Simulation summary

When BiFe2SnO6 (P1) is calculated with r2SCAN+U, the stiffness coefficient c44 is 53.8 GPa, the stiffness coefficient c55 is 52.8 GPa, the stiffness coefficient c66 is 59.4 GPa, the stiffness coefficient c14 is 1.8 GPa, the stiffness coefficient c15 is 11.6 GPa and the stiffness coefficient c16 is -5.2 GPa.
We ran MACE-MPA-0 (machine-learned potential) on MnCu2Ga (F-43m, no. 216) (remark: without LO-TO splitting) and found that its highest optical phonon frequency at Γ is 201 cm^-1.
We ran r²SCAN on YGaGe (P3m1) and found that its optical absorption per unit volume of a small spherical particle in water between 400 and 700 nm is 12 μm²/μm³ and its optical absorption per unit volume of a small spherical particle in water between 700 and 1350 nm is 5.3 μm²/μm³.
When the (100) facet of Ti2Si (I4/mcm, no. 140) (slab thickness = 12.2 Å) is calculated with r²SCAN, the average nearest-neighbor distance ⟨dNN⟩ is 2.547 angstrom, the separation of the film's two opposite outermost atomic planes is 10.74 angstrom and the minimum interatomic distance is 2.459 angstrom.
When Cu3ZnW4O16 (P1) is calculated with r2SCAN shifted to the HSE06 gap, the index of refraction at 589 nm for light polarized 31° from the c-axis is 2.11, the n (λ = 589 nm, E at 24° to b) is 2.33 and the refractive index n at 28° from [100] (λ = 589 nm) is 2.37.
We ran SOGGA on Ba2Ag (P-3m1, no. 164) and found that its wavenumber of the lowest-lying optical phonon at the Brillouin zone centre (negative if imaginary) is 56.36 cm^-1.
We ran r2SCAN+rVV10 on Y2MoO6 (Ccce, no. 68) and found that its heat of formation is -3.24 eV/atom.
We ran r²SCAN on Sc5In2Al (I4/mmm) and found that its μ_Al is -0.06 Bohr magnetons.
We ran BEEF-vdW on FeCoAl2 (Fm-3m) (at 5 GPa) and found that its DOS near EF (about ±0.2 eV) is 0.869 states/eV per atom and its average Fermi velocity is 3.040 10⁵ m/s.
When MgIn3Sn3 (R-3, no. 148) is calculated with r²SCAN, the electric field gradient asymmetry η at the tin nucleus is 0.71.
We ran r²SCAN on the (120) facet of Sc2TiO5 (P21/m, no. 11) and found that its surface energy γ is 1.19 J m⁻².
When ordered Hf0.5Ti1.5N (P4mm, no. 99) (+2.25% strain applied along the [001] axis) is calculated with PET-MAD-S 1.6 (machine-learned potential), the V/N is 13.1 Å³ per atom.
When the Y_{Ba} defect in Ba2LaAg5S6 (C2/m, no. 12) is calculated with DD-RSH-CAM, the (−/+) thermodynamic transition level above the valence band edge is 2.42 eV and the (−/+) thermodynamic transition level below the conduction band edge is 0.24 eV.
We ran GGA-PBEsol on Y4Te3S4 (C2/m, no. 12) (+1.2% shear, axes [100] and [010]) and found that its wavenumber of the lowest-lying optical phonon at the Brillouin zone centre (negative if imaginary) is -32.61 cm^-1, its ε∞ (isotropic average) is 9.167 and its zero-frequency electronic refractive index (directional average) is 3.028.
When Zr3RhIr2 (Immm, no. 71) is calculated with r²SCAN, the shear modulus μ is 58.0 GPa, the Young's modulus is 158 GPa, the transverse contraction ratio is 0.36, the density is 11.5 g cm⁻³, the bulk modulus under hydrostatic loading is 188 GPa and the universal anisotropic index is 1.7.
When Ag3O2(SeO4) (Cmc21) is calculated with r²SCAN, the shortest Se–O distance is 1.64 angstrom and the shortest Ag–O distance is 2.03 angstrom.
When electrons as charge carriers in Li7NbO6 (R3, no. 146) is calculated with r2SCAN + SOC (remark: The electrons are so heavy that they may hop rather than move in bands, which the calculation assumes), the S (300 K, doping 1e+18 cm⁻³) is -776 μV K⁻¹, the S (300 K, doping 1e+19 cm⁻³) is -577 μV K⁻¹, the S (300 K, doping 1e+20 cm⁻³) is -380 μV K⁻¹ and the S (300 K, doping 1e+21 cm⁻³) is -190 μV K⁻¹.
When RbHg2Br4 (P1, no. 1) is calculated with r2SCAN+rVV10, the shortest Hg–Br distance is 2.54 angstrom, the Hg–Hg nearest-neighbor distance is 2.60 angstrom and the shortest Rb–Br distance is 3.35 angstrom.
We ran r2SCAN+rVV10 on Au3SbS3 (R3c, no. 161) and found that its computed band gap is 1.28 eV.
We ran r²SCAN on BaRhPdSn2 (P4/nmm, no. 129) and found that its electron–phonon mass-enhancement parameter λ is 0.35, its proportion of the total e-ph coupling strength λ carried by the three lowest-lying branches is 27 %, its Tc is 0.00 K, its superconducting critical temperature Tc (anisotropic calculation) is 0.00 K, its electronic specific heat coefficient γ including electron-phonon enhancement is 6.8 mJ/(K² mol of formula units) and its sum of the spin-up and spin-down DOS at the Fermi energy is 0.43 per eV per atom.
We ran r²SCAN on CsSr(N3)3 (C2/c) and found that its Fröhlich α (electrons) is 6.59, its Fröhlich α (holes) is 10.2 and its mean polar LO phonon energy is 27 meV.
We ran rVV10 on Ba2YCu3O7 (Pmmm) (remark: the same as without the splitting, since it is a metal in rVV10) and found that its highest Γ-point phonon frequency including LO-TO splitting is 553 cm^-1.
When tI32-BaGe3 is calculated with GGA-PBEsol, the unit-cell parameter a is 7.684 angstrom and the length of lattice vector c is 12.73 angstrom. In the lab, it shows a = 7.826, c = 12.795 Å (293 K, synchrotron powder XRD).
We ran r²SCAN on YSc3S6 (P21/m) (at 300 K) and found that its median vg (heat carriers, highest-κ direction) is 2.2 km s⁻¹ and its median relaxation time τ of the heat carriers in the direction of maximum thermal conductivity is 4.0 ps.